Simulation summary

| Compound | Space group | Case | measured | Functional | Remark | Result |
|---|---|---|---|---|---|---|
| Na₂LiRhCl₆ | R3 | - | - | HSE06+BSE | - | E_X (lowest bright state) 2.959 eV |
| MoWPt₄Pd₄ | P2/m | 1 + 1 superlattice | - | WC | doubtful: it includes the strain energy of another functional's geometry | ΔE_f -0.23 eV/atom |
| Ni4Rh4Ga | I4/mmm | - | - | r2SCAN meta-GGA | - | mean imaginary part of the interband dielectric function from 800 to 2500 nm 76 |
| CsMgAuSe₂ | Cmme | - | - | HSE06 hybrid DFT | - | computed direct gap E_g^dir 2.96 eV; computed E_g (with SOC) 2.79 eV; computed lowest direct energy gap with spin–orbit effects 2.79 eV |
| VHCl₄ | C2/c | - | - | r²SCAN+U+rVV10 | - | electron effective mass parallel to the layers 9.0 m₀; electron effective mass for density of states calculations 10 m₀; effective density of states in the conduction band at 300 K 7.9e+20 cm^-3; energy difference from the first conduction band to the next with the same spin 0.00 eV; spin splitting between the conduction band edges 1.23 eV; m_h 3.7 m₀ |
| HfRh6Ga5 | Cmmm | - | - | r2SCAN meta-GGA | metallic, and in good metals electrons carry most of the heat | K/μ 2.73; compressional wave velocity 5.26 km/s; v_t 2.61 km/s; average sound velocity 2.93 km/s; characteristic Debye temperature Θ 361 K; minimum lattice contribution to the thermal conductivity 1.0 W/m-K |
| RaAl₂O(BO₃)₂ | R32 | - | - | r2SCAN meta-GGA | - | E_hull 16 meV atom⁻¹; atomisation energy per atom 6.45 eV/atom; theoretical density 3.74 g/cm3; formation enthalpy with spin-orbit coupling -3.035 eV/atom |
| Pb(001) deposited on C-ended W₂C(110) | - | - | - | r²SCAN+rVV10 | - | work of separation (WoS) 1.38 J/m^2; contact angle (CA) 0 deg; vertical distance across the interface 2.23 Å |
| ZrNiAu | I4mm | - | - | r2SCAN meta-GGA | - | shear modulus μ 56.3 GPa; Young's modulus 151 GPa; Poisson's ratio 0.34; theoretical density 11.6 g/cm3; K 162 GPa; universal elastic anisotropy index 0.76 |
| tetragonal tungsten bronze Sr₃Nb₅O₁₅ | - | - | - | r2SCAN meta-GGA | - | occupation n_4d per Nb atom 2.6; E_F-referenced center of mass of the occupied Nb 4d partial DOS -6.47 eV; occupation n_2p per O atom 5.0; E_F-referenced center of mass of the occupied O 2p partial DOS -5.17 eV |
| NaPS2 | Cc | - | - | r²SCAN+D3(BJ) | - | ⟨ε_∞⟩ 4.612; n_∞ (orientational average) 2.148 |
| Zr₂Si (312) | I4/mcm | - | - | GGA-PBEsol | - | work function φ 3.78 eV |
| Ba₂(BO₃)Cl | P3̄m1 | - | - | r2SCAN meta-GGA | - | average Bader charge of Ba 1.61 e; average Bader charge of B 2.39 e; average Bader charge of O -1.59 e; average Bader charge of Cl -0.84 e |
| Ba₃ZnTa₂O₉ | P3̄m1 | - | - | r2SCAN meta-GGA | - | mean Ba on-site force constant 113 N/m; mean Zn on-site force constant 106 N/m; mean Ta on-site force constant 503 N/m; mean O on-site force constant 182 N/m |
| C₂₆H₂₀N₄O₁₈Tb₂ | P1̄ | - | - | r²SCAN+rVV10 | - | electron effective mass at 2° from the b axis 5.6 m₀; m_e* (5° from a*) 11 m₀; m_e* at 13° from c 12 m₀ |
| Pd₅HgSe | P4/mmm | - | - | r2SCAN meta-GGA | - | single-crystal elastic constant C11 190 GPa; single-crystal elastic constant C12 128 GPa; single-crystal elastic constant C13 122 GPa; single-crystal elastic constant C33 190 GPa; single-crystal elastic constant C44 51.6 GPa; single-crystal elastic constant C66 54.0 GPa |
| C₂₂H₁₂N₂ | P2₁/c | - | - | HSE06 hybrid DFT | - | computed direct gap E_g^dir 2.65 eV; computed E_g (with SOC) 2.37 eV |
| HeMg₆Nb₂Rh₈ | Fmmm | no spin | - | r2SCAN meta-GGA | - | ΔE_f -0.33 eV/atom |
| CaLuAuTe₃ | P2₁/m | - | - | r²SCAN+rVV10 | - | Lu quadrupolar coupling constant C_Q (absolute value) 344 MHz; Lu NQR frequency ν_NQR (highest line) 66.8 MHz |
| (NH₄)₂S₂O₈ | P2₁/c | - | - | r²SCAN+rVV10 | - | splitting of the top two valence bands 0.00 eV |
| Ba₂InIrO₆ (001) | C2/m | outermost layer half a plane of In, subsurface O, from the bulk band edges | - | r2SCAN meta-GGA | - | surface ionization potential (IP) 4.55 eV |
| CaAu₅ | P6/mmm | - | - | PBEsol+SOC | doubtful | average DOS within approximately ±0.2 eV of the Fermi level 0.345 states/eV per atom |
| LaScO₃ | P3m1 | - | LaScO3 (Pnma): band gap 6.0 eV (onset of optical conductivity) | HSE06 hybrid DFT | - | computed smallest direct gap 5.339 eV |
| double perovskite Ca₂InOsO₆ | - | - | - | r2SCAN meta-GGA | - | maximum spin moment within an atomic sphere 1.38 μ_B; total energy of the lowest non-AM ordering minus that of the lowest AM ordering -2.1 meV per magnetic atom |